Formula, Symmetry, System, Theory, Remark, Result, measured
Li2MgIr2, I4/mmm, -, r2SCAN+rVV10, the magnetic order is undecided, net moment 0.07 μB per atom, -
Co9O, "P-3m1, trigonal", -, GGA-PBE, -, density 8.21 g/cm³; energy above competing phases 81 meV/atom; cohesive energy 4.93 eV/atom; states at Fermi level 0.84 per eV per atom, -
KCuNb2S4, "R3m, rhombohedral", -, r²SCAN, -, density 4.75 g/cm³; cohesive energy 4.85 eV/atom, -
ferroelectric lithium metatantalate, "R3c, rhombohedral", -, HSE, without LO-TO splitting, top optical phonon 933 cm⁻¹, -
CdI2-type stannic selenide, -, "nanosheet, 2L", PBE+D3(BJ), -, cleavage energy 0.37 J/m², -
Ac2TiSeS4, "Pmc21, orthorhombic", -, r2SCAN+rVV10, -, density 6.18 g/cm³; cohesive energy 5.56 eV/atom, -
zincblende aluminium arsenide, "F-43m, cubic", biaxially strained by -1% in the (111) plane, PET-MAD-S 1.6+D3(BJ) (machine-learned potential), -, volume 22.3 Å³ per atom, unstrained AlAs (F-43m): volume 22.67 Å³/atom (diffraction)
Fe5B2, "Cmmm, orthorhombic", -, r²SCAN, -, net moment 1.74 μB per atom, -
NaCl-type yttrium monoselenide, -, -, PET-OMAD-S (machine-learned potential), without LO-TO splitting, top optical phonon 208 cm⁻¹, -
MnAs2, "Pnnm, orthorhombic", -, GGA-PBE, -, net moment 0.33 μB per atom, -
RaNbO3, "Pm-3m, cubic", -, r²SCAN, -, logarithmic mean energy of the phonons that couple in r2SCAN 37.5 meV; product of λ and the phonons' mean square energy in r2SCAN 449 meV², -
KTcF6, "P42/mcm, tetragonal", -, a study of an altermagnet's splitting in HSE06 (with r2SCAN+rVV10's k-mesh correction), -, mean altermagnetic splitting in HSE06 0.001 eV, -
Na2SrSbH, "Pmma, orthorhombic", -, r2SCAN+rVV10, -, volume 23.8 Å³ per atom, -
bcc elemental rubidium, -, pressurized to 2 GPa, GGA-PBEsol, doubtful, mean linear thermal expansion coefficient at 300 K 21.98 10⁻⁶/K; mean Grüneisen parameter at 300 K 0.855, "Rb (bcc, Im-3m) at ambient pressure: Grüneisen parameter 1.1 (293 K); Rb (body-centered cubic, Im-3m) at ambient pressure: linear thermal expansion coefficient 90 10⁻⁶/K"
Li6BaSnO6, "R-3m, rhombohedral", -, GGA-PBE, -, net moment 0.00 μB per atom, -
ZrVC2, "R3m, rhombohedral", -, MACE-MPA-0 (machine-learned potential), -, shear modulus (Hill average) 51.68 GPa; Young's modulus (Hill average) 141.5 GPa; elastic constant C11 250.2 GPa; elastic constant C12 152.7 GPa; elastic constant C13 128.4 GPa; elastic constant C33 308.7 GPa, -